1. monoclinic AgCuF4 [P2_1/c, #14]: r2SCAN (remark: may be too low, without LO-TO splitting) maximum phonon frequency 539 cm⁻¹
2. melt-quenched amorphous Sb-Te-Ge (38 at.% Te and 15 at.% Ge, balance Sb): r2SCAN+rVV10 (remark: a learned potential made the glass; its conductivities tend to be high) Cahill minimum lattice thermal conductivity at 300 K 0.28 W/m·K, Cahill minimum lattice thermal conductivity κ_min at high temperature 0.28 W/m·K, longitudinal sound velocity 2.47 km/s, shear wave velocity 1.37 km/s
3. interface of PbTiO3 with BiScO3, strained to PbTiO3 (001): a dielectric-dependent hybrid+SOC band offset VBM(first layer) − VBM(second layer) 0.007 eV, calculated band gap E_g of the first layer 2.467 eV, calculated band gap E_g of the second layer 3.612 eV
4. Sr4PtCu3 [Pmm2]: r2SCAN interband imaginary permittivity ε″ at 0.5 eV 37, interband imaginary permittivity ε″ at 0.75 eV 23, interband imaginary permittivity ε″ at 1 eV 18, interband imaginary permittivity ε″ at 1.25 eV 16, interband imaginary permittivity ε″ at 1.5 eV 14, interband imaginary permittivity ε″ at 2 eV 12
5. ScSe2, Zr incorporated on the Sc sublattice in a sheet, substitution level 1/12: PBEsol ionisation energy 5.4 eV
6. BeGeSb2 [I-42d], holes: r2SCAN+SOC (remark: The undoped crystal's own electrons and holes change the coefficient by 10 μV/K or more up to 10¹⁹ per cm³ at 300 K, up to 10¹⁹ at 600 K and up to 10²⁰ at 900 K, and the second set's often at heavier doping and lower temperature too. Those values hang on the gap, and on giving electrons and holes the same relaxation time. r2SCAN usually makes a gap too narrow. HSE06 gives these bands a gap of 0.36 eV) thermopower S with 1e+18 carriers/cm³ at 300 K 50 μV K⁻¹, thermopower S with 1e+19 carriers/cm³ at 300 K 150 μV K⁻¹, thermopower S with 1e+20 carriers/cm³ at 300 K 65 μV K⁻¹
7. cubic NaLuRuH6 [F-43m, #216]: SevenNet-l3i5+D3(BJ) (machine-learned potential) lowest Γ-point phonon frequency excluding acoustic modes (imaginary reported as negative) 98.65 cm⁻¹
8. triclinic Y13Mg2 [P-1, #2]: r2SCAN mean Bader charge on yttrium atoms 0.21 e, mean Bader charge on magnesium atoms -1.34 e
9. CaS(100) [Fm-3m]/GaN(100) [F-43m] junction: r2SCAN+rVV10 ideal work of separation (W_sep) 1.10 J/m2, smallest cross-interface atomic separation 2.26 Å, interface dipole -0.34 eV
10. rhombohedral Ba2MnB6O12 [R-3, #148]: r2SCAN+U volume per atom 12 Å³/atom [measured: volume 11.78 Å³/atom (diffraction)]
11. orthorhombic Co3Ge2 [Pmma, #51]: r2SCAN magnetic moment per atom 0.5 μB per atom
12. YAlO3(100) [Pnma]/ZrO2(100) [Pca2_1] junction, fit 3: r2SCAN+rVV10 ideal work of separation (W_sep) 2.31 J/m2, smallest cross-interface atomic separation 1.84 Å, interface dipole -0.884 eV